First-principles data

| Formula | Space group | experiment | Theory | Double refraction | Index of refraction (n) |
|---|---|---|---|---|---|
| BiScTe3 | C2/m, #12 | - | r²SCAN, of the electrons alone, at long wavelengths | 0.882 | 3.785 |
| CsCuTe | P63/mmc | - | r²SCAN, of the electrons alone, at long wavelengths | 0.679 | 2.538 |
| AgZn2InTe4 | I-42m | - | r²SCAN, of the electrons alone, at long wavelengths | 0.017 | 2.951 |
| CsGeTaS5 | P1, #1 | - | r²SCAN, of the electrons alone, at long wavelengths | 0.659 | 2.414 |
| ordered Sn0.5Ge0.5Te | R3m, #160 | - | r²SCAN, of the electrons alone, at long wavelengths | 1.785 | 4.620 |
| ZnThN2 | Cmc21, #36 | - | r²SCAN, of the electrons alone | 0.019 | 2.681 |
| BaZnB2O5 | C2 | - | r²SCAN, of the electrons alone | 0.119 | 1.706 |
| CdCl | Immm, #71 | - | r²SCAN, of the electrons alone | 0.210 | 2.070 |
| TeO2 | P-421m | TeO2 (phase not stated): refractive index 2.26 (at 633 nm, circularly polarised light); TeO2 (tellurite, Pbca): size of the birefringence 0.35 (single crystal, at 671 nm) | r²SCAN, of the electrons alone, at long wavelengths | 0.413 | 2.047 |
| K4Li3Be3(BF4)F12 | P3, #143 | - | r²SCAN, of the electrons alone, at long wavelengths | 0.004 | 1.335 |
| ScI3Cl2 | C2/c | - | r²SCAN, of the electrons alone, at long wavelengths | 0.468 | 2.071 |
| chalcopyrite ZnGeAs2 | - | refractive index 3.5 (experimental value quoted from a compilation) | r²SCAN, of the electrons alone, at long wavelengths | 0.069 | 3.650 |
| CsNaPdP2 | Cmcm | - | r²SCAN, of the electrons alone, at long wavelengths | 1.105 | 2.941 |
| TlAgTe | Pnma, #62 | - | r²SCAN, of the electrons alone | 0.328 | 3.914 |
| NaYS2 | R-3m, #166 | - | r²SCAN, of the electrons alone, at long wavelengths | 0.253 | 2.186 |
| NbSi2P4H | P63/mmc, #194 | - | r²SCAN, of the electrons alone, at long wavelengths | 0.486 | 3.270 |
| NaAl2Se3I | Cm, #8 | - | r²SCAN, of the electrons alone, at long wavelengths | 0.144 | 2.035 |
| ZnBe2(BO3)2 | P-1 | - | r²SCAN, of the electrons alone | 0.058 | 1.745 |
| KBe2Br3Cl2 | C2, #5 | - | r²SCAN, of the electrons alone | 0.014 | 1.694 |
| Na2BeF4 | Pnma, #62 | - | r²SCAN, of the electrons alone, at long wavelengths | 0.003 | 1.341 |
| CsLiHfSe3 | Cmcm, #63 | - | r²SCAN, of the electrons alone, at long wavelengths | 0.592 | 2.504 |
| Tl2PbSiTe4 | I-42m, #121 | - | r²SCAN, of the electrons alone | 0.377 | 3.438 |
| KY2CuS4 | Cmcm, #63 | - | r²SCAN, of the electrons alone, at long wavelengths | 0.227 | 2.415 |
| Li2Be(CN2)2 | P42/mcm, #132 | - | HSE06, of the electrons alone, at long wavelengths | 0.487 | 1.611 |